Simulation summary

At the r2SCAN+U ΔSCF, scaled to measurement level, CaMg2N2 (P-3m1) shows an estimated energy of Ce³⁺'s lowest 4f-5d absorption of 1.90 eV.
According to PBEsol ΔSCF, scaled to measurement, triclinic K₅La₄HO₈ (P-1) (site: La1) has an estimated energy of Ce³⁺'s lowest 4f-5d absorption of 1.60 eV.
At the r2SCAN+U ΔSCF, scaled to measurement level, K3GdI3Br3 (R3) shows an estimated energy of Ce³⁺'s lowest 4f-5d absorption of 3.42 eV.
According to r2SCAN+U ΔSCF, scaled to measurement, monoclinic Ba₂SrCa₂Si₂N₆ (C2/c) has an estimated energy of Ce³⁺'s lowest 4f-5d absorption of 1.54 eV.
At the r2SCAN+U ΔSCF, scaled to measurement level, Gd3Lu4ScH8O8 (P-4) shows an estimated energy of Ce³⁺'s lowest 4f-5d absorption of 1.99 eV.
According to PBEsol ΔSCF, scaled to measurement, orthorhombic NaLaSiO₄ (Pnma) has an estimated energy of Ce³⁺'s lowest 4f-5d absorption of 3.49 eV.